Computed values

formula & space group & system & observed & theory & remark & result \\
\hline
cubic antiperovskite K₃BrO & - & - & - & DFT (PBEsol) & - & mean atomic volume 28 A^3/atom \\
tetragonal Rb₂CoMnO₄ & I-4 & - & - & r2SCAN+U & - & net magnetic moment μ 0.0 μB per atom \\
tetragonal Cu₂GaSe₂Br & I-4m2 & - & - & r2SCAN+rVV10 & - & net magnetic moment μ 0.0 μB per atom \\
monoclinic thorium dicarbide & - & - & density 8.96 g/cm³ (monoclinic), cohesive energy 7.35 eV per atom (monoclinic, atomization energy from thermochemical data at 298 K) & r2SCAN meta-GGA & - & calculated density 9.05 g/cc; signed distance to the hull of all other phases (positive above) -77 meV atom⁻¹; cohesive energy per atom 7.45 eV per atom; total DOS at the Fermi energy 0.34 per eV per atom \\
hexagonal LiBa(CO₃)F & P-6 & - & - & r2SCAN meta-GGA & - & high-frequency dielectric constant ε∞ 2.60; lowest optical phonon frequency at Γ 50 cm⁻¹; maximum phonon frequency ω_max at Γ (with NAC) 1542 cm⁻¹; average polar-mode frequency ⟨ω⟩ 55 cm⁻¹ \\
cubic CaTe₃ & Im-3m & - & - & r2SCAN+rVV10 & - & mean atomic volume 32 A^3/atom \\
rhombohedral CsTlAl₂O₄ & R3 & - & - & r2SCAN meta-GGA & - & net magnetic moment μ 0.0 μB per atom \\
rhombohedral Sr₂CuO₂Br (0001) & R-3m & - & - & r2SCAN+rVV10 & may be polar & surface energy per unit area 1.5 J m⁻² \\
orthorhombic SrNiMnN₂ & Pmmn & - & - & r2SCAN meta-GGA & - & calculated density 4.89 g/cc; cohesive energy per atom 4.38 eV per atom; total DOS at the Fermi energy 0.336 per eV per atom \\
tetragonal RbZn₂Sb₂ & I4/mmm & - & - & DFT (PBEsol) & - & mean atomic volume 28 A^3/atom \\
RhNbO4 & I41md & - & - & r2SCAN meta-GGA & - & calculated density 6.42 g/cc; signed distance to the hull of all other phases (positive above) -12 meV atom⁻¹; cohesive energy per atom 5.94 eV per atom \\
LaAuSb2 & P4/nmm & - & - & PBEsol with the coupling to phonons & - & Sommerfeld constant γ 6.63 mJ/(mol K²) \\
tetragonal Sr₃AlO₄F & I4/mcm & - & - & HSE06 hybrid DFT & - & calculated Eg^dir 6.42 eV \\
tetragonal MgAu₂Sn₂ & P-4m2 & - & - & r2SCAN, from the optical spectrum & - & intraband plasma energy ħω_p 6.23 eV \\
1T-HfS2 & P-3m1 & sheet, 4 layers & - & PBE+D3(BJ) & - & cleaving energy 0.4 J m⁻² \\
YCoIrGa2 & P4/nmm & - & - & DFT (PBE) & - & calculated density 9.19 g/cc; signed distance to the hull of all other phases (positive above) 66 meV atom⁻¹; cohesive energy per atom 4.91 eV per atom; total DOS at the Fermi energy 0.45 per eV per atom \\
PbGaTaO6 & P312 & - & - & r2SCAN+rVV10 & - & calculated density 8.75 g/cc; signed distance to the hull of all other phases (positive above) 64 meV atom⁻¹; cohesive energy per atom 5.62 eV per atom \\
monoclinic Pt₂PbBi₃ & Pm & - & - & r2SCAN meta-GGA & - & mean atomic volume 27 A^3/atom \\
Cs2CoPdF6 & P4/mmm & - & - & r2SCAN+U fit to orders, Monte Carlo & - & T_N from exchange constants fitted to spin-configuration energies 382 K \\
In3GaSe3S & P3m1 & - & - & r2SCAN+D3(BJ) & - & directionally averaged hole effective mass (harmonic mean) 0.283 m0 \\
cubic Cs₂PbF₆ & Fm-3m & - & - & r2SCAN meta-GGA & - & calculated energy gap 4.6 eV \\
orthorhombic ScOsB₂ & Pnma & - & - & r2SCAN meta-GGA & - & calculated density 9.47 g/cc; cohesive energy per atom 6.87 eV per atom; total DOS at the Fermi energy 0.31 per eV per atom \\
orthorhombic Ga₄As₃Bi & Pmm2 & (001)-plane biaxial strain: +1.5% & - & GFN1-xTB (tight binding) & - & elastic strain energy 2.456 meV atom⁻¹; mean in-plane normal stress in the tension-positive convention 0.955 GPa \\
rutile-type manganese(II) fluoride & - & - & band gap 9.0 eV (rutile) & r2SCAN+rVV10 & - & calculated energy gap 2.9 eV \\
fluorite-type cobalt disilicide & - & - & - & DFT (PBE) & - & lowest optical-branch frequency at the BZ center (negative for an imaginary mode) 324.0 cm⁻¹ \\
monoclinic TlThF₅ & C2/m & - & - & HSE06 hybrid DFT & - & calculated energy gap 5.5 eV \\
triclinic Cs₃NiO₂(O₂) & P-1 & - & - & r2SCAN+U & - & calculated density 4.66 g/cc; signed distance to the hull of all other phases (positive above) 44 meV atom⁻¹ \\
trigonal TaVGe & P3m1 & - & - & PET-MAD-S 1.6 (machine-learned potential) & - & formation energy per atom 0.1 eV per atom \\
tetragonal KAlSiS₄ & I-4 & - & - & DFT (PBE) & - & calculated Eg^dir 3.69 eV \\
L12 ScAl3 & Pm-3m & - & - & r2SCAN meta-GGA & - & mean atomic volume 17 A^3/atom \\
rhombohedral NaNCO & R3m & (0001)-plane biaxial strain: +1.5% & unstrained NaNCO (R3m): volume 13.93 Å³/atom (diffraction) & DFT (PBEsol) & - & mean atomic volume 15 A^3/atom \\
IrRh & P4/mmm & - & - & DFT-LDA & - & electronic density of states near the Fermi level (within about 0.4 eV) 1.113 states/eV per atom; arithmetic mean of the Voigt and Reuss shear moduli 216.3 GPa; E_VRH 541.8 GPa; ω_max(Γ) of the simulation cell 234.2 cm⁻¹; ν (Hill average) 0.252; isotropic aggregate VP 6.009 km/s \\